First-principles data

KNaAl₂Se₄ (potassium sodium aluminum selenide) in I422, #97 by r²SCAN+rVV10 (remark: without LO-TO splitting) => top zone-centre optical mode 411 1/cm
LiAu(OH)₂ in Pccm, #49 by r²SCAN+D4 (remark: without LO-TO splitting) => top zone-centre optical mode 3733 1/cm
CdZnS₂ (cadmium zinc sulfide) in P3m1, #156 by PBEsol (remark: without LO-TO splitting) => top zone-centre optical mode 324 1/cm
rock-salt TlBr in Fm-3m by PBEsol (remark: without LO-TO splitting) => top zone-centre optical mode 60 1/cm [lab value: TlBr (Pm-3m): zone-centre TO phonon = 43 cm⁻¹ (table mostly at 300 K)]
NaGaSeTe in P4/mmm, #123 by PET-OMAD-S (machine-learned potential) (remark: without LO-TO splitting) => top zone-centre optical mode 248 1/cm
Hf₃GeO₈ in P2, #3 by r²SCAN (remark: without LO-TO splitting) => top zone-centre optical mode 787 1/cm
LiMgH3 in Pna21 by r²SCAN (remark: without LO-TO splitting) => top zone-centre optical mode 1437 1/cm
NaTlSe₂ (sodium thallium selenide) in R3̄m, #166 by MACE-MPA-0+D3(BJ) (machine-learned potential) (remark: without LO-TO splitting) => top zone-centre optical mode 167 1/cm
HfZr₃Se₈ (hafnium zirconium selenide) in P3̄m1, #164 by GFN1-xTB (tight binding) (remark: doubtful: it relaxed to a cell whose proportions differ from the given one's by over 8%; without LO-TO splitting) => top zone-centre optical mode 218 1/cm
Mo3ZrN4 in P-6m2 by PBEsol (remark: without LO-TO splitting) => top zone-centre optical mode 661 1/cm
MgCdSi₂As₄ in P222₁, #17 by r²SCAN+rVV10 (remark: without LO-TO splitting) => top zone-centre optical mode 421 1/cm
Zr₂Mo₂CN in I4̄m2, #119 by PBEsol (remark: without LO-TO splitting) => top zone-centre optical mode 675 1/cm
Nd₃AgSiS₇ in P6₃, #173 by r²SCAN+rVV10 (remark: without LO-TO splitting) => top zone-centre optical mode 554 1/cm
LiBC in P63/mmc, at 6 GPa by PBEsol (remark: without LO-TO splitting) => top zone-centre optical mode 1214 1/cm [lab value: LiBC (hexagonal, ordered B-C layers, P63/mmc) at ambient pressure: highest zone-centre phonon = 1180 cm⁻¹ (infrared reflectivity)]
InAl2PAs2 in I-4m2, +1.5% biaxial strain in the (001) plane by PBEsol (remark: without LO-TO splitting) => top zone-centre optical mode 386 1/cm
Heusler ScPd₂In by PBEsol (remark: without LO-TO splitting) => top zone-centre optical mode 215 1/cm
AuAg₂Sn intermetallic in P6̄m2, #187 by r²SCAN (remark: without LO-TO splitting) => top zone-centre optical mode 150 1/cm
BiSbSe₂Te in R3m, #160 by PET-MAD-S 1.6+D3(BJ) (machine-learned potential) (remark: without LO-TO splitting) => top zone-centre optical mode 184 1/cm [lab value: highest zone-centre phonon = 186.6 cm⁻¹ (5 K, polarised Raman scattering)]
GeSi₇ in P3m1, #156 by PBEsol (remark: without LO-TO splitting) => top zone-centre optical mode 497 1/cm
VZr₂CN₂ in P3m1, #156 by PET-OMAD-S (machine-learned potential) (remark: without LO-TO splitting) => top zone-centre optical mode 630 1/cm
WPtSi (tungsten platinum silicide) in F4̄3m, #216 by PBEsol (remark: without LO-TO splitting) => top zone-centre optical mode 255 1/cm
fluorite-type LaH₂ in Fm3̄m, #225, under biaxial strain of -1% in the (001) plane by PBE (remark: without LO-TO splitting) => top zone-centre optical mode 947 1/cm
KNa3Cl4 in Pm-3m by r²SCAN (remark: without LO-TO splitting) => top zone-centre optical mode 245 1/cm
ScInN₂ (scandium indium nitride) in R3̄m, #166 by LDA (remark: without LO-TO splitting) => top zone-centre optical mode 598 1/cm